Simulation summary

RPBE gives LaRuSi (space group P4/nmm) (compare: unasked) a GGA-RPBE atomic volume of 22.22 Å³ per atom and an energy of formation E_f at the RPBE level of -0.776 eV per atom. In experiments on LaRuSi (P4/nmm), the volume is 20.92 Å³/atom (diffraction).
RPBE gives Li5DyS4 (space group R-3m) (compare: mixture) (remark: 4f levels left out) a GGA-RPBE atomic volume of 19.89 Å³ per atom and an energy of formation E_f at the RPBE level of -1.472 eV per atom.
RPBE predicts that CsLi2Ba2MgF9 (space group P63/mmc, no. 194) (compare: mixture) has a GGA-RPBE atomic volume of 15.20 Å³ per atom and an energy of formation E_f at the RPBE level of -3.243 eV per atom.
RPBE gives titanium diberyllide (space group Fd-3m, no. 227) (compare: elements) a GGA-RPBE atomic volume of 11.35 Å³ per atom, an energy of formation E_f at the RPBE level of -0.201 eV per atom and a highest RPBE on-site magnetic moment of 0.81 μB.